Calculated properties

| formula | symmetry | case | method | remark | calculated band gap [eV] | experiment |
|---|---|---|---|---|---|---|
| VLi2KO4 | I-42m | - | DFT-HSE06 | - | 5.49 | - |
| W2Fe3Si | P63/mmc | (10-10) surface, 4.1 Å film | PBEsol+DMFT | - | 0.00 | - |
| GaMg2CuTe4 | I-42m | - | DFT-HSE06 | - | 1.90 | - |
| ScNaSSe | R3m | - | DFT-PBEsol | - | 1.23 | - |
| Sn2Ti4BN | P-3m1 | - | DFT-r2SCAN | - | 0.00 | - |
| NbWSiC3 | P3m1 | +0.8% biaxial strain in the (10-10) plane | DFT-HSE06 | - | 0.00 | - |
| Cu2SmO4 | C2/c | - | DFT-r2SCAN | 4f levels left out | 0.42 | - |
| TlK2TeS | P21/m | - | DFT-HSE06 | - | 0.00 | - |
| Ba3Sb2O8 | R-3m | - | DFT-HSE06 | - | 4.67 | - |
| Cr3Ca8N8 | C2/m | - | DFT-HSE06 | - | 0.00 | - |
| NbHfO4 | P21/c | - | GW (G0W0 from HSE06) | - | 1.87 | - |
| orthorhombic tridymite (SiO2) | C2221 | +1.8% shear strain between [001] and [100] | DFT-HSE06 | - | 7.40 | unstrained SiO2 (phase not stated): band gap 9.0 eV (indirect) |
| C8H8K2O8Zn | C2/c | - | DFT-HSE06 | - | 6.55 | - |
| Sn5Se6 | C2/m | - | r2SCAN+rVV10 | - | 0.00 | - |
| PtRu5Sc6 | Immm | - | DFT-r2SCAN | - | 0.00 | - |
| GaInS3 | Cmc21 | - | PBE0 | - | 3.46 | GaInS3 (P61): band gap 2.73 eV (imaging spectroscopic ellipsometry) |